C15 ErPt2: theory against experiment

Lattice constant a: expt.: 7.575 Å (diffraction) | calculated: B3LYP 7.702 Å; GGA-PBE 7.658 Å; r2SCAN+D3 7.564 Å; HSEsol 7.529 Å; vdW-DF2 7.878 Å; OFR2 7.561 Å; r2SCAN+D4 7.58 Å; rVV10 7.732 Å; r2SCAN+rVV10 7.569 Å; GGA-PBEsol 7.554 Å; PBE0 7.591 Å; LDA 7.496 Å; r²SCAN 7.599 Å; HSE 7.594 Å
Volume: expt.: 18.11 Å³/atom (diffraction) | calculated: HSEsol 17.78 Å³/atom; AM05 17.88 Å³/atom; PBE0 18.23 Å³/atom; revPBE 18.99 Å³/atom; r²SCAN 18.29 Å³/atom; RPBE 19.11 Å³/atom; LAK 18.92 Å³/atom; r2SCAN0 17.98 Å³/atom; rVV10 19.26 Å³/atom; HSE 18.25 Å³/atom; GGA-PBEsol 17.96 Å³/atom; GGA-PBE 18.71 Å³/atom; LDA 17.55 Å³/atom; OFR2 18.01 Å³/atom
Formation energy: expt.: -323.3 kJ/mol, or -1.117 eV/atom (formation enthalpy, powder, direct synthesis calorimetry) | calculated: LDA -1.146 eV/atom; RPBE -1.09 eV/atom; GGA-PBEsol -1.124 eV/atom; MS2 -1.12 eV/atom; optB86b-vdW -1.125 eV/atom; revTPSS -1.087 eV/atom; r2SCAN+D3 -1.199 eV/atom; PET-OMat (a learned potential that was trained on PBE), at its own relaxed structure and not DFT's -1.122 eV/atom; GGA-PBE -1.104 eV/atom; vdW-DF2 -1.088 eV/atom; vdW-DF-cx -1.125 eV/atom; revPBE+D3 -1.051 eV/atom; r²SCAN -1.209 eV/atom; BEEF-vdW -1.072 eV/atom